Simulation summary

| Compound | Space group | Case | Functional | Remark | Result | measured |
|---|---|---|---|---|---|---|
| MnSnTeO6 | P321 | - | r2SCAN+U | - | rms thermal displacement of O atoms parallel to c at 298 K 0.081 Å; O RMS displacement ⊥ c at 298 K 0.076 Å | - |
| beta-Si3N4 | - | oxygen–vacancy complex (O_N–V_N) | HSE | the host may rearrange around O_N–v_N(-4); O_N–v_N(-4) may not be converged | μ_spin(q = -4) 0 μB | - |
| Na6PtAs2 | R-3m | - | r²SCAN | - | CBM effective mass 0.52 m_0 | - |
| orthorhombic FeAl6(100) on top of tetragonal Ba2ZrO4(001) | - | - | r2SCAN+rVV10 with HSE06 band edges | this method failed a lab check: a barrier's change between two metals on one substrate | electron Schottky barrier 0.329 eV; hole Schottky barrier 4.28 eV | - |
| TiNbSn2 | Pmm2 | - | r²SCAN | - | mass density 7.79 g/cm^3; formation energy ΔEcp relative to the most competing phases 23 meV per atom; cohesive energy 4.66 eV per atom; N(EF) 0.34 per eV per atom | - |
| Ca3ZrPd4 | P4/mmm | substitutional hafnium impurity at the zirconium site, 1 out of 4 | r²SCAN | - | a-axis lattice constant 3.429 Å; unit-cell parameter c 14.28 Å; average distance from the dopant site to its 8 nearest neighbors 2.799 Å; change in cell volume per atom -0.225 % | - |
| WMoRhPt | Pmmm | - | r²SCAN | - | σ_abs/V for a small spherical nanoparticle in water at λ = 400–700 nm 8.3 μm²/μm³; σ_abs/V for a small spherical nanoparticle in water at λ = 700–1350 nm 3.3 μm²/μm³ | - |
| In2AlPSb2 | F222 | - | OFR2 | - | computed band gap 0.0 eV | - |
| TaV2Ga | P4/mmm | - | r²SCAN | metallic, and in good metals electrons carry most of the heat | electronic contribution to the thermal conductivity at 300 K (Wiedemann–Franz law) 23 W/m·K; bulk-to-shear modulus ratio 1.63; longitudinal speed of sound 5.20 km s⁻¹; shear wave velocity 3.02 km s⁻¹; Debye sound velocity vD 3.35 km s⁻¹; Debye temperature 403 K; minimum lattice thermal conductivity κ_min 1.0 W/m·K | - |
| Hf6Ga2As | P-62m | - | r²SCAN | - | elastic constant C11 233 GPa; elastic constant C12 69.7 GPa; elastic constant C13 103 GPa; elastic constant C33 191 GPa; elastic constant C44 95.4 GPa | - |
| MnMoN2 | Pbcm | - | r²SCAN | - | vibrational free energy F_vib at T = 50 K 70 meV per atom; vibrational free energy F_vib at T = 100 K 69 meV per atom; vibrational free energy F_vib at T = 200 K 62 meV per atom; vibrational free energy F_vib at T = 298 K 48 meV per atom; vibrational free energy F_vib at T = 600 K -30 meV per atom; vibrational free energy F_vib at T = 1000 K -190 meV per atom | - |
| SrCuSF | P4/nmm | mobile holes (h⁺) | r2SCAN + SOC | - | S at carrier concentration 1e+18 cm⁻³ and T = 300 K 656 uV/K; S at carrier concentration 1e+19 cm⁻³ and T = 300 K 458 uV/K; S at carrier concentration 1e+20 cm⁻³ and T = 300 K 263 uV/K; S at carrier concentration 1e+21 cm⁻³ and T = 300 K 80 uV/K | - |
| CuPS3 | C2/m | C2/m order with 57% unlike pairs | r²SCAN | - | computed band gap 0.7 eV | CuPS3 (P42/mnm): band gap = 2.2 eV (298 K, UV-vis diffuse reflectance) |
| Gd(SH)2Cl | P21/m | - | r2SCAN+rVV10 | - | magnitude of the Cl quadrupole coupling constant 8.71 MHz; frequency of the uppermost Cl NQR line 4.58 MHz | - |
| ordered YSe0.5S0.5 | R3m | - | r²SCAN | - | distance between the nearest yttrium and sulfur atoms 2.70 Å; distance between the nearest yttrium and selenium atoms 2.94 Å | - |
| GaAlSe3 | Cmc21 | - | r2SCAN+rVV10 and r2SCAN | - | electron Fröhlich parameter αe 0.657; polaron binding energy E_pol (electron) 26 meV; electron effective mass including polaronic renormalisation 0.45 m_0; hole Fröhlich parameter αh 1.28; E_bind of the hole polaron 51 meV; average LO phonon energy 39 meV | - |